How well do first-principles methods describe YPtSb (F-43m)?

Band gap: calculated: PBE0 1.47 eV; mTASK, on the r2SCAN structure 0.54 eV; GLLB-SC, on the r2SCAN structure 0.10 eV; LDA 0.43 eV; optB88-vdW 0.00 eV; HSE06 with spin-orbit coupling, on the r2SCAN structure 0.57 eV; vdW-DF3-opt2 0.13 eV; PBE 0.09 eV; HSE06, on the r2SCAN structure 0.78 eV; r²SCAN 0.46 eV; HSE06 0.80 eV; r2SCAN+SOC 0.27 eV; PBEsol 0.36 eV; GW (G0W0 from LDA) 0.70 eV | lab: 0.16 eV (high-temperature resistivity)